Computed values

With GGA-PBEsol, we obtain for La4 O9 Sc2 in P-3m1 a hole effective mass (harmonic mean over directions) of 1.740 m_e.
With r²SCAN+rVV10, we obtain for cubic boron nitride (110) on top of hafnium oxide (010) (Pbca), lattice match 4 a work of separation (WoS) of 1.79 J m⁻², a shortest nearest-neighbor distance across the interface of 1.47 Å and an interface dipole Δ of 2.00 eV.
With r2SCAN meta-GGA, we obtain for LiCo6P4 in P-6m2 a rigidity modulus of 112 GPa and an E-modulus of 284 GPa.
With PBEsol, with HSE06's band energies, we obtain for As3 Be2 P1 Si2 in C2 a share of electron resistivity from LA and TA phonon scattering (nearest 5%) of 25 %, a momentum relaxation time τm of electrons of 140 fs, a μe (best axis, full e–ph matrix elements) of 900 cm² V⁻¹ s⁻¹, a magnitude of the Seebeck coefficient at an electron concentration of 10¹⁸ cm⁻³ in that model of 360 uV/K, a DOS effective mass m*d of electrons with HSE06 band energies of 0.49 m_e and an acoustic-phonon share of the inverse hole mobility 1/μh (nearest 5%) of 20 %.
With r²SCAN+DMFT at 600 K with a fixed double counting, paramagnetic, we obtain for TiMn in Pm-3m (double counting: fixed, bands: r2scan, kelvin: 600) a paramagnetic DMFT band gap of 0.0 eV, a DMFT quasiparticle mass enhancement m*/mb of 1.42, a γ per formula unit (DMFT) of 8.7 mJ/(mol K²), a largest screened local moment along one axis from paramagnetic DMFT of 0.49 Bohr magnetons and a maximum DMFT instantaneous local moment √⟨m_z²⟩ of 1.94 Bohr magnetons.
Calculations on Al_Zn in Cd1 Te2 Zn1 in P-4m2 with HSE06 hybrid DFT yield a (1+/0) charge transition level above the VBM of 1.80 eV and a (1+/0) charge transition level below the CBM of 0.01 eV.
Calculations on Ir1 Sc2 Y1 in Cmcm with r2SCAN meta-GGA yield a heat of formation of -0.6 eV atom⁻¹.
With r2SCAN meta-GGA, we obtain for K3GaF6 in P21/c an average volume per atom of 16 A^3/atom. In the lab, K3GaF6 (Fm-3m) shows a volume of 16.26 Å³/atom (diffraction).